{"formula": "a-As0.12Sb0.31Te0.05Se0.52", "xc": "r²SCAN", "remark": "a learned potential made the glass", "static dielectric constant": 25.903}
{"formula": "V3Ni2Rh3", "sg": "Immm, #71", "xc": "r²SCAN", "field gradient Vzz (Ni) [×10²¹ V/m²]": 1.12, "field gradient's asymmetry (Ni)": 0.34, "quadrupole coupling size (Ni) [MHz]": 4.40, "highest NQR line (Ni) [MHz]": 2.24}
{"formula": "Sc2Se2S", "sg": "Immm, #71", "xc": "PBEsol", "volume [Å³/atom]": 22.2}
{"formula": "Sr2MgGa2", "sg": "P4/mbm, #127", "xc": "r²SCAN", "cohesive energy [eV/atom]": 2.51, "density [g/cm³]": 3.82}
{"formula": "V2Fe3Ge", "sg": "P63/mmc", "xc": "r²SCAN", "density [g/cm³]": 7.33, "energy above competing phases [meV/atom]": 121, "cohesive energy [eV/atom]": 4.64, "states at Fermi level [per eV per atom]": 0.90}
{"formula": "C7H6ClN5Zn", "sg": "Cc, #9", "xc": "r2SCAN+rVV10 shifted to the HSE06 gap", "refractive index at 589 nm (at 42° from c)": 1.65, "refractive index at 589 nm (at 31° from a)": 1.81, "refractive index at 589 nm (along b)": 1.83}
{"formula": "Ag2FeF6", "sg": "P4_2/mnm, #136", "xc": "r2SCAN+U", "electrons per atom (filled shells, Ag 4d)": 9.6, "band centre from the Fermi level (filled shells, Ag 4d) [eV]": -1.80, "electrons per atom (filled shells, Fe 3d)": 5.5, "band centre from the Fermi level (filled shells, Fe 3d) [eV]": -6.64, "electrons per atom (filled shells, F 2p)": 5.7, "band centre from the Fermi level (filled shells, F 2p) [eV]": -4.05}
{"formula": "Pd4GeAs", "sg": "Pnma, #62", "xc": "r²SCAN", "states at the Fermi level per eV per atom of its element (Pd 4d)": 0.23, "states at the Fermi level per eV per atom of its element (Ge 4s)": 0.048, "states at the Fermi level per eV per atom of its element (Ge 4p)": 0.25, "states at the Fermi level per eV per atom of its element (As 4s)": 0.11, "states at the Fermi level per eV per atom of its element (As 4p)": 0.47}
{"formula": "rock-salt SrO", "sg": "Fm-3m", "case": "+3% biaxial strain in the (110) plane", "experiment": "unstrained SrO (NaCl type, Fm-3m): smallest direct gap = 5.79 eV (single crystal, 2 K, direct gap at X point)", "xc": "DD-r2SCANH", "calculated smallest direct gap [eV]": 5.971}
{"formula": "CdSn3Ta2O9", "sg": "Cm", "xc": "r²SCAN", "density [g/cm³]": 7.47, "energy above competing phases [meV/atom]": 96, "cohesive energy [eV/atom]": 5.57}
{"formula": "tetragonal copper manganese arsenide", "case": "(100)-oriented surface, terminated by MnCuAs over MnCuAs", "xc": "r²SCAN", "moment within spheres of topmost atoms (Mn) [μB]": 4.09}
{"formula": "ordered In0.5Al0.5P0.125As0.875", "sg": "R3m, #160", "case": "neutral vacancy on the Al sublattice (site 3 of 4), 48-atom host supercell, chemical potentials taken from the elemental phases", "xc": "PBEsol", "remark": "doubtful", "formation energy [eV]": 3.05}
{"formula": "Pmmn Cu3Al(001) on P4mm BaTiO3(100)", "xc": "r2SCAN+rVV10", "remark": "this method failed a lab check: work of separation", "work of separation [J/m²]": 1.50}
{"formula": "damiaoite (PtIn2)", "case": "uniaxial [110] strain of +1.5%", "experiment": "unstrained PtIn2 (Fm-3m): volume = 21.37 Å³/atom (diffraction)", "xc": "MACE-MPA-0 (machine-learned potential)", "volume [Å³/atom]": 22.8}
{"formula": "P6/mmm HfB2(10-11) on I41/amd TbAsO4(110)", "xc": "r2SCAN+rVV10", "remark": "this method failed a lab check: work of separation", "work of separation [J/m²]": 2.08}
{"formula": "a-In0.84Zn0.16O1.42", "xc": "r2SCAN+rVV10", "remark": "a learned potential made the glass; this method failed its lab check; its conductivities tend to be low", "Allen-Feldman thermal conductivity (600 K) [W/(m K)]": 0.885}
{"formula": "carbon", "case": "Ca_i migration, diamond-cubic, q=+2, unpaired electrons: 2", "xc": "RPA+ on HSE06's orbitals", "remark": "In r2SCAN a form with the displaced host atom further from the guest, or the host further rearranged, lies up to 0.6 eV below the lowest compact form; If the spin changes on the way, to 0 unpaired electrons, the barrier in r2SCAN could be as low as 2.29 eV, or lower if opposite spins part; If the spin changes on the way, to 0 unpaired electrons, the barrier in HSE06 could be as low as 2.50 eV, or lower if opposite spins part; r2SCAN's value in the smaller cell, where this and the later corrections are taken, differs from the larger cell's by 0.33 eV; HSE06's own value at that k-point differs by 0.35 eV from that with the cell's usual sampling, so the defect's levels disperse or its state differs", "migration barrier (in all three dimensions) [eV]": 2.74}
{"formula": "Na3GeS3", "sg": "P21/c", "xc": "r²SCAN", "mean Bader basin volume (Na) [Å³]": 10.0, "mean Bader basin volume (Ge) [Å³]": 14.5, "mean Bader basin volume (S) [Å³]": 37.8}
{"formula": "Cs2AgZn2F7", "sg": "I4/mmm, #139", "xc": "r²SCAN", "energy above hull [meV/atom]": 43, "cohesive energy [eV/atom]": 3.59, "density [g/cm³]": 5.48}
{"formula": "Y3Si2", "sg": "P4/mbm", "xc": "r²SCAN", "Curie temperature [K]": 51, "mean field temperature [K]": 67, "Curie Weiss temperature [K]": 65, "magnon bandwidth [meV]": 259}
{"formula": "Ga3Al2Bi3Sb2", "sg": "C2, #5", "case": "under biaxial strain of +0.8% in the (001) plane", "xc": "PBEsol", "lowest optical phonon at the zone centre (negative if imaginary) [cm⁻¹]": 49.39}
{"formula": "CoIr", "sg": "Pnma, #62", "xc": "r²SCAN", "remark": "metallic, and in good metals electrons carry most of the heat", "bulk over shear modulus": 2.16, "longitudinal sound speed [km/s]": 5.12, "transverse sound speed [km/s]": 2.74, "mean sound speed [km/s]": 3.06, "Debye temperature [K]": 392, "minimum lattice thermal conductivity [W/(m K)]": 1.1}
{"formula": "ordered SnS0.4Se0.4Te0.2", "sg": "R3m, #160", "xc": "HISS", "mean electron effective mass [m_e]": 0.27}
{"formula": "Au8Zn2Sn", "sg": "C2/m", "xc": "r²SCAN", "colour CIELAB (L*)": 88, "colour CIELAB (a*)": 0.00, "colour CIELAB (b*)": 5, "colour CIELAB (C*)": 5}
{"formula": "manganese tetraphosphide", "sg": "Cc, #9", "xc": "r2SCAN + spin-orbit coupling", "remark": "The undoped crystal's own electrons and holes change the coefficient by 10 μV/K or more up to 10¹⁸ per cm³ at 600 K and up to 10¹⁹ at 900 K, and the second set's often at heavier doping and lower temperature too. Those values hang on the gap, and on giving electrons and holes the same relaxation time. r2SCAN usually makes a gap too narrow. HSE06 gives these bands a gap of 1.70 eV", "undoped Seebeck coefficient with scattering by density of states (600 K) [μV/K]": 557, "undoped Seebeck coefficient with scattering by density of states (900 K) [μV/K]": 348}
{"formula": "silica", "sg": "C2/m, #12", "experiment": "SiO2 (phase not stated): band gap = 9.0 eV (indirect)", "xc": "r²SCAN", "r2SCAN gap without the coupling [eV]": 6.53}
{"formula": "C14H16CoN6O4S2", "sg": "P-1, #2", "xc": "r2SCAN+rVV10", "Curie Weiss temperature [K]": -0.33}
{"formula": "DyIr2Si2", "sg": "I4/mmm", "xc": "r²SCAN", "volume [Å³/atom]": 16.3}
{"formula": "CrTiAsO6", "sg": "P-31c, #163", "xc": "r2SCAN+U", "electrons per atom (filled shells, As 4p)": 1.1, "band centre from the valence band top (filled shells, As 4p) [eV]": -6.13, "electrons per atom (filled shells, O 2p)": 4.9, "band centre from the valence band top (filled shells, O 2p) [eV]": -3.21}
{"formula": "Cu2MnSiS3Se", "sg": "Cm, #8", "xc": "PBEsol", "largest spin moment on one atom [μB]": 4.112}
{"formula": "YMn2O6", "sg": "P-31m, #162", "xc": "PBEsol", "volume [Å³/atom]": 11.0}
{"formula": "hexagonal Pd2Ge(10-11)/tetragonal HgCdTe2(001) [zincblende (100)]", "xc": "r2SCAN+rVV10", "shortest distance across [Å]": 2.65, "interface dipole [eV]": 0.14}